SrRh6Sn3Sb in P-6m2, neutral missing Sb atom (v_Sb), Sb-rich / r²SCAN / formation energy: 4.23 eV
SrUBr6 in C2/c / r2SCAN+rVV10 / electric field gradient Vzz at Sr: 2.50 ×10²¹ V/m² / EFG asymmetry parameter η at the Sr site: 0.43 / Sr quadrupolar coupling magnitude: 18.5 MHz / highest Sr NQR frequency: 3.03 MHz
Zn(NO3)2·2H2O in P21/c / r2SCAN+rVV10 and r2SCAN / electron–LO-phonon coupling constant αe: 8.48 / Fröhlich electron-phonon coupling parameter for holes: 6.67 / effective LO phonon energy ħω_LO: 55 meV
Ca3LaFe4C4 in I4mm, -0.5% biaxial strain in the (100) plane / SevenNet-0 (machine-learned potential) / volume: 16.5 Å³ per atom
chalcopyrite magnesium germanium diphosphide, P-site Sn (Sn_P), 1 in 16 / r²SCAN / total spin moment per cell: 1 Bohr magnetons / largest single-site spin moment (m_max): 0.230 Bohr magnetons
Ba3Cu2O5 in Immm / r2SCAN+U / bulk modulus B0: 97 GPa
Li2BaAsH in Cmcm / HSE / calculated bandgap energy: 1.73 eV
Ba2Pt6SnB in R-3m / r²SCAN / colour parameter L*: 79 / CIE 1976 a* coordinate: -1 / color parameter b*: 6 / CIE 1976 a,b chroma: 6
BePuO4(OH) in C2/c / r²SCAN / abs(m_spin) on Pu (SOC): 0.94 Bohr magnetons
phosphorene on CdI2 / r2SCAN+rVV10 with HSE06 band edges (remark: this method failed a lab check: barrier for holes) / valence band lineup (bottom layer measured from the top layer): -1.28 eV
α-BaZn2As2 in Pnma, (001) face, terminated by As over Zn, from the bulk band edges / HSE / surface ionization energy: 4.54 eV
Cs3Ba2UTe6 in C2/m / r2SCAN+rVV10 / highest spin moment in any atom-centred sphere: 1.69 Bohr magnetons
SrMgPd2Ga4 in R-3m / r²SCAN / 4d orbital population per Pd atom (occupied states): 9.3 / mean energy of the filled palladium 4d states measured from the Fermi level: -3.44 eV / 4s orbital population per Ga atom (occupied states): 1.3 / mean energy of the filled gallium 4s states measured from the Fermi level: -6.19 eV / 4p orbital population per Ga atom (occupied states): 2.4 / mean energy of the filled gallium 4p states measured from the Fermi level: -2.83 eV
BaZnCl4 in Pbcn, neutral Ba vacancy, 24-atom cell, from the pure elements / SOGGA (remark: doubtful: it includes the strain energy of another functional's geometry) / formation energy: 10.10 eV
K2TiTeO6 in R3 / HSE / magnetic moment per atom: 0.00 Bohr magnetons per atom
LiMn7Se8 in Fm-3m / r²SCAN (remark: the magnetic order is undecided) / largest atom-resolved magnetic moment: 4.35 Bohr magnetons / volume magnetization μ0M: 0.00 T / magnitude of the spin polarization at the Fermi level: 0.00 % / FM stabilisation energy against the most favourable competing order: -31 meV per magnetic atom
Sc2Sn2O7 in C2/m / HSE / average nearest-neighbor distance around Sn (CN = 4): 1.956 Å
La2Zr3Zn2 in R3m, (11-20) face, 10.2 Å film / r2SCAN+SOC / near-Fermi-level density of states (DOS, window half-width ≈ 0.2 eV): 1.073 states/eV per atom
YNiCuSn in F-43m / r²SCAN / Y 4d partial density of states at the Fermi level per eV per Y atom: 0.52 / Ni 3d partial density of states at the Fermi level per eV per Ni atom: 0.53 / Cu 3d partial density of states at the Fermi level per eV per Cu atom: 0.098 / Sn 5s partial density of states at the Fermi level per eV per Sn atom: 0.015 / Sn 5p partial density of states at the Fermi level per eV per Sn atom: 0.25
PdAg2S in Cmcm / HSE06+SOC / intrinsic c-axis thermopower at 300 K: 4 μV K⁻¹ / intrinsic c-axis thermopower at 600 K: 5 μV K⁻¹ / intrinsic c-axis thermopower at 900 K: 5 μV K⁻¹
wurtzite cadmium monosulfide / r²SCAN / hole polaron binding energy (Fröhlich model): 47 meV / Fröhlich binding energy for electrons: 20 meV
18R-zinc monosulfide in R3m / r²SCAN / ab-plane hole mass: 0.98 mₑ / m*h,∥c: 1.3 mₑ; vs lab value: ZnS (P63mc): hole mass 1.4 m_e (along c, top); ZnS (hexagonal): hole mass 0.49 m_e (in the basal plane, heavy hole)
Au3Zn5 in C2/m / r²SCAN / colour parameter L*: 90 / CIE 1976 a* coordinate: -1 / color parameter b*: 0.00 / CIE 1976 a,b chroma: 1
ZrNiIn in Pmma / r²SCAN / real part of the relative permittivity at 633 nm: 7.3 / imaginary relative permittivity (2nk) at 633 nm: 24
Na2AcScSe4 in P2/m / r²SCAN / directional harmonic mean hole mass ⟨1/mh*⟩⁻¹: 0.520 mₑ
C4H7K3O12P2 in P-1 / r2SCAN+rVV10 / VB1–VB2 splitting: 0.00 eV
CaHgIn2F10 in P-1 / GGA-PBEsol / static dielectric constant κ: 9.0
CsKUBr6 in F-43m / HSE / largest single-site spin moment (m_max): 1.947 Bohr magnetons
TiP2Se6 in R3 / r2SCAN and r2SCAN+rVV10 (remark: signs depend on the cell's orientation) / linear electro-optic coefficient r22: -2.68 pm/V / linear electro-optic coefficient r33: -1.51 pm/V / linear electro-optic coefficient r41: 0.46 pm/V / linear electro-optic coefficient r13: 0.13 pm/V / linear electro-optic coefficient r11: -0.09 pm/V / linear electro-optic coefficient r51: 0.08 pm/V
VAu4 in I4/m / GGA-PBEsol (remark: not the ground state) / heat of formation: -0.01 eV atom⁻¹
W2AsTe4 in P-3m1 / r2SCAN+rVV10 / magnetic moment per atom: 0.00 Bohr magnetons per atom
Cu2GaBSe4 in I-4, free carriers (electrons) / HSE06+SOC / maximum S²σ/τ at 300 K for abs(S) ≥ 100 μV/K: 1.6 ×10¹⁰ W/(m K² s) / maximum S²σ/τ at 600 K for abs(S) ≥ 100 μV/K: 13 ×10¹⁰ W/(m K² s) / maximum S²σ/τ at 900 K for abs(S) ≥ 100 μV/K: 33 ×10¹⁰ W/(m K² s)